Simulation summary

When Ga<sub>2</sub>Ti<sub>3</sub>W (No. 123) is calculated with r2SCAN meta-GGA, the interband ε<sub>2</sub> averaged over 800–2500 nm is 31.
We ran HSE06 hybrid DFT on antimony trioxide (No. 159) (remark: without LO-TO splitting) and found that its top zone-centre optical mode is 714 1/cm. When Sb2O3 (Pccn) is measured, the highest zone-centre phonon is 683 cm⁻¹ (by Raman scattering).
When LaNiZnGa2 (Imm2) is calculated with r2SCAN meta-GGA, the first-neighbor distance r(Ni–Ga) is 2.36 Å, the first-neighbor distance r(Ni–Zn) is 2.46 Å and the first-neighbor distance r(La–Ga) is 3.19 Å.
We ran r²SCAN + spin-orbit coupling on Ga<sub>2</sub>Ru<sub>3</sub>Y (No. 191) and found that its magnetic anisotropy constant K is 2.44 MJ/m³, its magnetic anisotropy energy (MAE) is 0.52 meV per magnetic atom, its anisotropy field is 22 T, its magnetic hardness parameter is 6.39, its theoretical limit of the magnetic energy product (BH)_max is 15 kJ/m³ and its spin magnetization is 0.27 T.
We ran HSE06 + spin-orbit coupling on electrons in SiPN3 (P21) and found that its 900 K Seebeck coefficient when doped to 1e+18 carriers per cubic centimeter is -740 μV/K, its 900 K Seebeck coefficient when doped to 1e+19 carriers per cubic centimeter is -542 μV/K, its 900 K Seebeck coefficient when doped to 1e+20 carriers per cubic centimeter is -346 μV/K and its 900 K Seebeck coefficient when doped to 1e+21 carriers per cubic centimeter is -171 μV/K.
When L10 MnPd (P4/mmm) (+3% uniaxial strain along [001]) is calculated with rSCAN, the calculated bandgap energy is 0.00 eV.
When orthorhombic calcium titanate (100) on a monoclinic lanthanum disilicate (011) substrate, coincidence cell 2 is calculated with r²SCAN+rVV10, the work of interfacial separation is 0.934 J m⁻², the shortest nearest-neighbor distance across the interface is 2.28 Å and the interface dipole barrier is 0.482 eV.
We ran r²SCAN+rVV10 on HgZn2Te3 (Imm2) and found that its density is 6.57 g cm⁻³, its energy above the lowest-energy combination of other phases is 5 meV atom⁻¹ and its cohesive energy E<sub>c</sub> is 2.34 eV atom⁻¹.
When the (001) facet of F<sub>4</sub>KSm (No. 62) (terminated by K over F, from the bulk band edges) is calculated with HSE06 hybrid DFT (remark: 4f levels left out), the E<sub>vac</sub> − E<sub>VBM</sub> is 8.08 eV.
We ran r²SCAN+U on Sr3MnSn2O9 (P-3m1) and found that its number of electrons in occupied 3d states per Mn atom is 4.8, its normalized first moment of the occupied Mn 3d projected density of states about the VBM is -3.95 eV, its number of electrons in occupied 5s states per Sn atom is 0.5, its normalized first moment of the occupied Sn 5s projected density of states about the VBM is -7.06 eV, its number of electrons in occupied 5p states per Sn atom is 0.9 and its normalized first moment of the occupied Sn 5p projected density of states about the VBM is -4.23 eV.
When molybdenum in an interstitial position in galena (lead sulfide) (No. 225) is calculated with r²SCAN+rVV10 with HSE06 band edges (remark: further charges may be stable), the zero-phonon transition energy for hole capture by the q = +3 defect is 0.47 eV, the Franck–Condon relaxation energy on hole trapping by the +3 charge state is 0.34 eV, the mean phonon energy ħω for hole capture at q = +3 is 24 meV, the HR factor S, lower limit (h⁺ capture, charge state +3) is 14.4 and the classical energy barrier for hole capture by multiphonon emission at charge +3 is 0.01 eV.
When Ca<sub>2</sub>N<sub>3</sub>W (No. 2) is calculated with r2SCAN meta-GGA, the W-site V<sub>zz</sub> is -27.1 ×10²¹ V/m² and the quadrupole asymmetry parameter for tungsten is 0.52.
We ran r2SCAN meta-GGA on a neutral Al-on-Co antisite in Ti2CoAl (I4/mmm) (32-atom cell) (remark: doubtful) and found that its largest local spin magnetic moment μ<sub>spin</sub> is 1.236 μ_B.
We ran r²SCAN+U on NiFeO3 (R3) and found that its spin splitting between the valence band edges is 0.06 eV and its opposite-spin conduction band edge above the CBM is 1.04 eV.
We ran r2SCAN meta-GGA on PdCuGa4 (I4/mcm) and found that its ε<sub>2</sub>^inter(0.5 eV) is 91, its ε<sub>2</sub>^inter(0.75 eV) is 69, its ε<sub>2</sub>^inter(1 eV) is 44, its ε<sub>2</sub>^inter(1.25 eV) is 35, its ε<sub>2</sub>^inter(1.5 eV) is 26 and its ε<sub>2</sub>^inter(2 eV) is 18.
We ran r2SCAN meta-GGA on A15 Nb3Sn (Pm-3n) and found that its DOS at the Fermi level is 1.38 per eV per atom.
When Mg4Pt2GaSn (P-6m2) is calculated with r2SCAN meta-GGA, the cell volume per atom is 18.6 Å³ per atom.
We ran r2SCAN meta-GGA on Ba2CaZn6 (P6/mmm) and found that its DOS at the Fermi level is 0.68 per eV per atom.
When CuMnPt<sub>4</sub> (No. 11) is calculated with r2SCAN meta-GGA, the Mn 3d PDOS at E<sub>F</sub> (states/eV/Mn atom) is 0.22, the Pt 5d PDOS at E<sub>F</sub> (states/eV/Pt atom) is 0.68 and the Cu 3d PDOS at E<sub>F</sub> (states/eV/Cu atom) is 0.19.
We ran r2SCAN meta-GGA on GeI<sub>6</sub>TlY (No. 149) and found that its lowest zone-center optical phonon frequency (negative if imaginary) is 18.78 1/cm, its mean high-frequency relative permittivity is 4.891, its long-wavelength refractive index n<sub>∞</sub> averaged over polarisation directions is 2.212 and its extraordinary minus ordinary refractive index is -0.129.
We ran HSE06 hybrid DFT on a defect pair of chlorine replacing oxygen and aluminum replacing zinc in zinc oxide and found that its E<sub>bind</sub> for E<sub>F</sub> at the VBM (> 0 is attractive) is -0.90 eV, its E<sub>bind</sub> for E<sub>F</sub> at midgap (> 0 is attractive) is -0.90 eV, its E<sub>bind</sub> for E<sub>F</sub> at the CBM (> 0 is attractive) is -0.90 eV and its E<sub>bind</sub> for neutral defects (> 0 is attractive) is -0.90 eV.
We ran HSE06 + spin-orbit coupling on the interface of InP<sub>0.0625</sub>As<sub>0.9375</sub> with Al<sub>0.5</sub>In<sub>0.5</sub>As, strained to InAs<sub>0.5</sub>P<sub>0.5</sub> (001) and found that its conduction-band edge of Al0.5In0.5As above that of InP0.0625As0.9375 is 0.625 eV, its valence-band edge of InP0.0625As0.9375 above that of Al0.5In0.5As is 0.239 eV, its calculated band gap E<sub>g</sub> of InP0.0625As0.9375 is 0.375 eV and its calculated band gap E<sub>g</sub> of Al0.5In0.5As is 1.24 eV.
When Fr<sub>2</sub>H<sub>8</sub>Mg<sub>3</sub> (No. 12) is calculated with r2SCAN meta-GGA, the distance to the convex hull is 38 meV atom⁻¹, the density is 3.87 g cm⁻³ and the E<sub>form</sub> (SOC) is -0.259 eV atom⁻¹.
When Au<sub>2</sub>Br<sub>3</sub>Se (No. 2) is calculated with r²SCAN+rVV10, the monolayer EA is 5.93 eV, the monolayer thickness between outermost atomic centers is 4.95 Å, the interlayer d-spacing of the bulk is 5.49 Å and the shortest interatomic distance between layers is 3.41 Å.
We ran r²SCAN+U on KMo<sub>2</sub>O<sub>14</sub>P<sub>4</sub> (No. 2) and found that its formation energy per atom is -2.42 eV atom⁻¹.
We ran HSE06 hybrid DFT on AgAu<sub>2</sub>F<sub>8</sub> (No. 14) and found that its calculated bandgap energy is 2.21 eV.
When Ir<sub>4</sub>Pt<sub>5</sub>Rh<sub>4</sub> (No. 87) is calculated with r2SCAN meta-GGA, the Rh-site V<sub>zz</sub> is -0.95 ×10²¹ V/m².
When Mn3Cu2Cd3 (Immm) is calculated with TM, the near-Fermi-level density of states (DOS, window half-width ≈ 0.2 eV) is 0.574 states/eV per atom, the spin polarization ratio near the Fermi energy is -46.65 % and the largest local spin magnetic moment μ<sub>spin</sub> is 3.793 μ_B.
We ran r²SCAN+rVV10 on the molybdenum disilicide-type tungsten disilicide (001)/ruthenium aluminide (110) interface and found that its interfacial separation is 1.98 Å.
We ran r²SCAN+U+rVV10 on Cl<sub>9</sub>Cr<sub>2</sub>Cs<sub>3</sub> (No. 194) (T = 300 K) and found that its κ<sub>L</sub> along a is 0.76 W/mK, its lattice thermal conductivity along the b axis is 0.76 W/mK and its κ<sub>lat</sub> (c axis) is 0.66 W/mK.
When MnMo<sub>4</sub>Nb<sub>5</sub> (No. 123) is calculated with r2SCAN meta-GGA, the logarithmic volume derivative of the magnetic moment is 3.28 and the B is 190 GPa.
When Sr2CuMnO3S (P4/nmm) is calculated with r2SCAN meta-GGA, the ω<sub>p</sub> is 1.08 eV, the v<sub>F</sub>,rms is 2.15 ×10⁵ m/s, the bulk resistivity × electron mean free path is 110 ×10⁻¹⁶ Ω m², the minimum plasma frequency is 0.46 eV, the maximum plasma frequency is 1.28 eV and the resistivity × MFP along the best axis is 82.9 ×10⁻¹⁶ Ω m².